Laboratory data

| compound | cell volume V [Å³], lab-measured |
|---|---|
| ZrVF6 (Fm-3m, Z = 4, diffraction) | 535.6 |
| LiTaO3 (R3c, hexagonal axes, Z = 6, single crystal, single-crystal XRD) | 316 |